{"compound": "InScN2", "space_group": "P3m1", "method": "DFT-PBEsol", "remark": "doubtful", "hole mass (harmonic mean over directions) [m_e]": 0.575}
{"compound": "NaCuPdO2", "space_group": "Imma", "method": "r²SCAN+rVV10", "density [g/cm³]": 5.24, "energy above competing phases [meV/atom]": 97, "cohesive energy [eV/atom]": 3.95}
{"compound": "rock-salt scandium bismuthide", "space_group": "Fm-3m, no. 225", "system": "uniaxial [111] strain of +0.5%", "method": "DFT-PBEsol", "lattice constant a [Å]": 5.944, "density [g/cm³]": 8.032, "mean distance to the nearest neighbour [Å]": 2.972, "shortest distance from Bi to its first shell of neighbours [Å]": 2.972, "longest distance from Bi to its first shell of neighbours [Å]": 2.972, "mean transverse strain [%]": -0.171, "experiment": "unstrained ScBi (NaCl type, Fm-3m): a = 5.95 Å"}
{"compound": "HZO", "space_group": "P21, no. 4", "method": "HSE06@PBE", "computed band gap [eV]": 5.64}
{"compound": "Ca2LuOsO6", "space_group": "P21/c", "method": "DFT-r2SCAN", "density [g/cm³]": 7.17, "energy above competing phases [meV/atom]": -10, "cohesive energy [eV/atom]": 6.13}
{"compound": "SSeU4", "space_group": "P-6m2, no. 187", "method": "DFT-r2SCAN", "density [g/cm³]": 14.48, "energy above competing phases [meV/atom]": 23, "cohesive energy [eV/atom]": 5.60, "states at Fermi level [per eV per atom]": 1.40}
{"compound": "antiperovskite Ca3NTl", "method": "DFT-PBE", "net moment [μB per atom]": 0.00}
{"compound": "Re2Si2Th", "space_group": "Imma, no. 74", "method": "PET-OMat", "rise of pressure for each kelvin at fixed volume and 300 K by a learned potential [MPa/K]": 3.04}
{"compound": "La3RuSn6", "space_group": "Cmcm, no. 63", "method": "DFT-r2SCAN", "volume [Å³ per atom]": 27.6}
{"compound": "rhombohedral Ba2BiO6Ta", "method": "an optimally tuned hybrid (PBE-based)", "tuned share of exact exchange at short range [%]": 21.9, "spread of the Wannier function that it's tuned on [Å²]": 1.40}
{"compound": "rutile iridium dioxide", "system": "point defect Sb_{Ir}, on 1 of 8 sublattice sites", "method": "r²SCAN+rVV10", "density of states within about 0.4 eV of the Fermi level [states/eV per atom]": 0.432}
{"compound": "BrClK2(110) surface", "space_group": "P4/mmm, no. 123", "system": "film 13.1 angstroms in thickness", "method": "DFT-PBE", "surface energy [J/m²]": 0.10}
{"compound": "MgZnO2", "space_group": "Pmc21", "system": "-0.8% uniaxial strain along [100]", "method": "HSE06@PBE", "computed smallest direct gap [eV]": 3.885, "experiment": "MgZnO2 (alloy, P63mc): band gap = 4.5 eV (film)"}
{"compound": "Hg2Pd", "space_group": "P4/mmm, no. 123", "method": "DFT (LDA)", "lowest optical phonon at the zone centre (negative if imaginary) [cm⁻¹]": 48.58}
{"compound": "CoO3Sc perovskite", "method": "r²SCAN+U", "bulk modulus [GPa]": 238}
{"compound": "InPtSn", "space_group": "F-43m, no. 216", "method": "DFT-r2SCAN", "net moment [μB per atom]": 0.00}